MgLiSbO4 (I-42d) by a hybrid's calculation of manganese's light (HSE06 ΔSCF on r²SCAN+U's structure, scaled to measurement) -> Mn²⁺ emission energy 2.36 eV
olivine-type GaYCaO4 by a hybrid's calculation of manganese's light (HSE06 ΔSCF on r²SCAN+U's structure, scaled to measurement) -> Mn²⁺ emission energy 2.27 eV
Ca(BF4)2 (I-4m2), ion: Mn2+ by a hybrid's calculation of manganese's light (HSE06 ΔSCF on r²SCAN+U's structure, scaled to measurement) -> Mn²⁺ emission energy 2.74 eV
HfMgCsF7 (Cmcm) by a hybrid's calculation of manganese's light (HSE06 ΔSCF on r²SCAN+U's structure, scaled to measurement) -> Mn²⁺ emission energy 2.23 eV
Ga6Ca5O14 (Cmc21) by a hybrid's calculation of manganese's light (HSE06 ΔSCF on r²SCAN+U's structure, scaled to measurement) -> Mn²⁺ emission energy 1.939 eV
PtCaTeO6 (P312) by a hybrid's calculation of manganese's light (HSE06 ΔSCF on r²SCAN+U's structure, scaled to measurement) -> Mn²⁺ emission energy 2.43 eV